Computed values

| crystal | symmetry | case | method | result | experiment |
|---|---|---|---|---|---|
| CsAgO (cesium silver oxide) | I4/mmm, no. 139 | - | HSE | calculated minimum direct energy gap 2.76 eV | - |
| Cs3Ag3Bi2 intermetallic | R-3m, no. 166 | - | HSE | calculated minimum direct energy gap 1.87 eV; calculated band-gap energy (incl. SOC) 1.42 eV | - |
| TlNpVCl6 | P-31c | - | HSE | calculated minimum direct energy gap 3.72 eV | - |
| NaPb2CeS4 (sodium lead cerium sulfide) | P2/m, no. 10 | - | HSE | calculated minimum direct energy gap 2.17 eV | - |
| half-Heusler ZrNiSn | - | single point on the r2SCAN geometry | an optimally tuned hybrid with spin-orbit coupling | calculated minimum direct energy gap 0.99 eV | smallest direct gap 1.0 eV (half-Heusler, single crystal, optical reflectivity with Kramers-Kronig analysis) |
| Bi2I4O13 | P2_12_12_1, no. 19 | single point on the r2SCAN geometry | r2SCAN0 | calculated minimum direct energy gap 5.47 eV | - |
| C12H12N2O2S2 | P2_1/c, no. 14 | - | r2SCAN+rVV10 | calculated minimum direct energy gap 3.07 eV | - |
| AgRhF7 (silver rhodium fluoride) | Pnma, no. 62 | - | HSE | calculated minimum direct energy gap 1.95 eV | - |
| Tl6SeI4 | P4/mnc, no. 128 | - | PBE0 | calculated minimum direct energy gap 2.86 eV | optical gap 1.86 eV (at an unstated temperature) |
| Ba2Eu2BiAsO | I4mm | - | HSE | calculated minimum direct energy gap 0.26 eV | - |
| Cs3PO4 | Pnma, no. 62 | - | HSE | calculated minimum direct energy gap 5.19 eV; calculated band-gap energy (incl. SOC) 5.19 eV | - |
| PbF2 | Fm-3m | - | HSE | calculated minimum direct energy gap 5.86 eV; calculated band-gap energy (incl. SOC) 5.33 eV | band gap 5.0 eV (CaF2 type, approximate) |
| PdPtF6 | R-3 | - | r²SCAN | calculated minimum direct energy gap 1.85 eV; calculated band-gap energy (incl. SOC) 1.41 eV | - |
| BaHgNpBr6 (barium mercury neptunium bromide) | P312, no. 149 | - | HSE | calculated minimum direct energy gap 1.29 eV | - |
| SrMo2(PO4)3 | P-1 | - | HSE | calculated minimum direct energy gap 1.50 eV | - |
| RbSnBr2Cl | I4/mcm, no. 140 | - | r2SCAN+rVV10 | calculated minimum direct energy gap 1.12 eV; calculated band-gap energy (incl. SOC) 0.78 eV | - |
| CaGa2Te2S2 | R-3m, no. 166 | - | HSE06+D3 | calculated minimum direct energy gap 2.36 eV; ρ 4.42 g/cc; ΔE vs. competing phases 18 meV per atom | - |
| CsYZnTe3 (cesium yttrium zinc telluride) | Cmcm, no. 63 | - | HSE | calculated minimum direct energy gap 2.14 eV; calculated band-gap energy (incl. SOC) 1.87 eV | - |
| InWO4 (indium tungsten oxide) | Cmmm, no. 65 | - | r2SCAN+U | calculated minimum direct energy gap 2.20 eV | - |
| Mg3Sn(CO3)4 | R32, no. 155 | - | GW (G0W0@r2SCAN) | calculated minimum direct energy gap 6.60 eV; quasiparticle weight at the valence band maximum 0.81; Z factor at the conduction band edge 0.83; calculated band-gap energy (incl. SOC) 6.42 eV; calculated Eg^dir (with SOC) 6.42 eV | - |
| Hf2Ni2SnGe (hafnium nickel tin germanide) | Pm, no. 6 | - | r²SCAN | calculated minimum direct energy gap 0.57 eV; calculated band-gap energy (incl. SOC) 0.51 eV | - |
| CaZn2(AsO4)2·4H2O | Pc, no. 7 | - | HSE | calculated minimum direct energy gap 5.36 eV; calculated band-gap energy (incl. SOC) 5.32 eV | - |
| Ra2SrTi3O9 (radium strontium titanium oxide) | Cmm2, no. 35 | - | HSE | calculated minimum direct energy gap 3.56 eV; calculated band-gap energy (incl. SOC) 3.36 eV; calculated Eg^dir (with SOC) 3.49 eV | - |
| Li3GdAs2 (lithium gadolinium arsenide) | P-3m1, no. 164 | - | HSE | calculated minimum direct energy gap 1.56 eV | - |
| TlVSbI6 | P312, no. 149 | - | HSE | calculated minimum direct energy gap 2.55 eV; calculated band-gap energy (incl. SOC) 2.19 eV | - |
| Ca3MgO4 (calcium magnesium oxide) | Pmmm, no. 47 | - | r²SCAN | calculated minimum direct energy gap 4.58 eV | - |
| RhSbS | P2_13, no. 198 | - | HSE06+D3 | calculated minimum direct energy gap 1.87 eV; ρ 8.10 g/cc; ΔE vs. competing phases -158 meV per atom | density 7.79 g/cm³ (pyrite type, 298 K, ordered, X-ray density) |
| HgMnS2 | R-3m | - | HSE | calculated minimum direct energy gap 0.76 eV; calculated band-gap energy (incl. SOC) 0.14 eV | - |
| CoBO3 | P-1, no. 2 | - | HSE | calculated minimum direct energy gap 3.37 eV | - |
| Sr3Ge2B6O16 | P-1 | - | HSE | calculated minimum direct energy gap 6.73 eV; calculated band-gap energy (incl. SOC) 6.61 eV | - |
| HgIn2Se3S | P1, no. 1 | - | HSE | calculated minimum direct energy gap 1.57 eV; calculated band-gap energy (incl. SOC) 1.46 eV; calculated Eg^dir (with SOC) 1.46 eV | - |
| NaZn2(HPO4)(PO4) | P-1 | - | HSE | calculated minimum direct energy gap 6.18 eV; calculated band-gap energy (incl. SOC) 6.06 eV | - |